First-principles data

[r2SCAN+U shifted to the HSE06 gap] CuCoGaF₆ (P3̄1c): refractive index at long wavelengths = 1.59, electronic permittivity = 2.52, refractive index at 589 nm = 1.65, birefringence at long wavelengths = 0.021, birefringence at 589 nm = 0.020, onset of direct absorption at 1 per μm = 2.43 eV
[r2SCAN] Tl₂MnHf₂S₆ (C2/m): energy above hull = 0.0 meV/atom, cohesive energy = 4.78 eV/atom, density = 6.20 g/cm³, formation energy with spin-orbit coupling = -1.311 eV/atom
[mBJ] Cd₃Mg₂S₄Te (R3m): calculated smallest direct gap = 1.842 eV
[r2SCAN+U] Ba₂CoPtO₆ (P3̄m1): energy of formation = -1.87 eV/atom
[r2SCAN shifted to the HSE06 gap] Fr₂TlCuF₆ (Fm3̄m): refractive index at long wavelengths = 2.03, electronic permittivity = 4.11, refractive index at 589 nm = 2.79, onset of direct absorption at 1 per μm = 2.04 eV, calculated onset above band gap = 0.01 eV, onset of direct absorption at 10 per μm = 2.21 eV
[r2SCAN+rVV10] Rb₃AuO (110)/Ge (110): work of separation = 0.494 J/m², shortest distance across = 2.58 Å
[HSE06] Ta₂O₅ (ditantalum pentoxide) (Cmmm), Cmmm symmetry prior to relaxation: volume = 13.7 Å³/atom; vs lab value: Ta2O5 (Pmmm): volume 12.73 Å³/atom (diffraction)
[r2SCAN] TaCr₂ (Fd3̄m): volume = 13.7 Å³/atom; vs lab value: TaCr2 (P63/mmc): volume 14.11 Å³/atom (diffraction)
[r2SCAN+D4] Bi₂Pt₃Te₄ (P3̄m1): energy of formation = -0.38 eV/atom
[r2SCAN] Ho₃TaO₇ (C222₁): electronic permittivity = 4.21, ionic permittivity = 17.6, refractive index = 2.05, birefringence = 0.045, reflectance below the gap = 0.119, electronic polarisability = 17.8 Å³ per formula unit
[MACE-MPA-0 (machine-learned potential)] SrLi2O2 (I41/amd): volume = 14.1 Å³/atom
[r2SCAN] Sr₄ZnRe₂O₁₂ (R3̄m): mean electron mass = 2.00 m_e
[r2SCAN+rVV10] Ta (110)–brookite-type TiO₂ (110) interface (remark: this method failed a lab check: a work of adhesion's change between two substrates): work of separation = 2.61 J/m², work of adhesion (at most twice the metal's surface energy) = 2.61 J/m², contact angle = 95.0 degrees
[r2SCAN+U] EuFe₄Cm₃O₁₂ (Pm): electron density of states mass = 7.8 m_e, effective density of conduction states at 300 K = 5.5e+20 per cm³, distance to the next conduction band of its spin = 2.28 eV, distance to the conduction bottom of the other spin = 2.35 eV, hole mass = 6.1 m_e, hole density of states mass = 7.5 m_e
[LDA] L12 Au₃Cu, Ta_Au, 1 in every 24 substituted: density of states within about 0.4 eV of the Fermi level = 0.391 states/eV per atom
[r2SCAN+rVV10] C₁₅H₁₂ClF₂N₃O₃ (P1̄): field gradient Vzz (Cl) = 36.3 ×10²¹ V/m², field gradient's asymmetry (Cl) = 0.03, quadrupole coupling size (Cl) = 71.8 MHz, highest NQR line (Cl) = 35.9 MHz
[a dielectric-dependent hybrid + spin-orbit coupling] La0.5Bi0.5ScO3/SrZrO3 on Sr0.5Pb0.5Zr0.5Sn0.5O3(001): hole barrier from the first layer into the second = 1.058 eV, calculated first layer's gap = 3.853 eV, calculated second layer's gap = 5.917 eV
[HISS] β-RbCrCl₃ (C2/m), (100)-oriented surface, 6.0-Å-thick slab (remark: not the ground state): calculated band gap = 4.37 eV
[r2SCAN+rVV10] HgUCl5 (Imma): calculated least direct gap = 0.73 eV, calculated band gap with spin-orbit coupling = 0.52 eV
[r2SCAN] Cs2Pd(SO4)2 (P-1): field gradient Vzz (Cs) = -6.73 ×10²¹ V/m², field gradient's asymmetry (Cs) = 0.97, quadrupole coupling size (Cs) = 0.558 MHz, highest NQR line (Cs) = 0.107 MHz, field gradient Vzz (S) = -2.98 ×10²¹ V/m², field gradient's asymmetry (S) = 0.75
[r2SCAN+rVV10] VMo3Se8 (P-6m2): vibrational free energy (50 K) = 37 meV/atom, vibrational free energy (100 K) = 34 meV/atom, vibrational free energy (200 K) = 19 meV/atom, vibrational free energy (298 K) = -7 meV/atom, vibrational free energy (600 K) = -127 meV/atom, vibrational free energy (1000 K) = -345 meV/atom
[r2SCAN] W₄Al₁₁ (P1̄): states at the Fermi level = 0.31 per eV per atom
[HSE06] Cu₂InAlTe₄ (I4̄), v_Cu, Wyckoff position 2c at (0, 0.5, 0.25): transition level above valence band (0/-1) = 0.05 eV, transition level below conduction band (0/-1) = 1.50 eV
[r2SCAN] Li₆Cu₈ZnMo₁₂O₄₈ (P1): volume = 12.2 Å³/atom
[r2SCAN+rVV10] CuBSe₂ (110)/Rb₂ZnCl₄ (001): work of separation = 0.24 J/m², shortest distance across = 2.50 Å, interface dipole = 0.64 eV
[r2SCAN+U+rVV10] CsVCl₃ (cesium trichlorovanadate(II)) (P6₃/mmc): volume = 26.8 Å³/atom; vs lab value: volume 27.28 Å³/atom (diffraction)
[HSE06 + spin-orbit coupling] ZnTe₀.₆₂₅Se₀.₃₇₅/CdS₀.₆₈₇₅Se₀.₂₅Te₀.₀₆₂₅ heterojunction on a (001) InP substrate: electron barrier from the first layer into the second = -1.025 eV, hole barrier from the first layer into the second = 0.786 eV, calculated first layer's gap = 1.857 eV, calculated second layer's gap = 1.617 eV
[r2SCAN] Mn₃Al (Immm), treated as non-magnetic: volume = 11.1 Å³/atom
[LDA] Zr₂Ti₃WC₆ (P4/mmm) (remark: doubtful: it includes the strain energy of another functional's geometry): energy of formation = -0.76 eV/atom
[r2SCAN+U] Cu₅TaO₆ (P1̄): density = 6.84 g/cm³, energy above competing phases = 52 meV/atom
[r2SCAN+rVV10] Ga₂TeSe₄ (I4/m): highest phonon frequency = 296 cm-1, mean phonon frequency = 147 cm-1, Debye temperature of the mean phonon frequency = 282 K, widest phonon gap = 14 cm-1, zero point energy = 27.3 meV/atom, isochoric specific heat at 298 K = 0.285 J/(g K)
[r2SCAN] Ni₆In₂N (P4/mmm): mean Bader basin volume (Ni) = 11.6 Å³, mean Bader basin volume (In) = 15.0 Å³, mean Bader basin volume (N) = 7.9 Å³